According to r²SCAN, ZnS (P3m1) (-1.5% biaxial strain in the (10-10) plane) has a volume of 19.2 Å³ per atom. In experiments on unstrained ZnS (8-layer polytype, P63mc), the volume is 19.71 Å³/atom (diffraction).
According to HSE, Ni2NbO5 (Pbcn) has a volume of 10.5 Å³ per atom.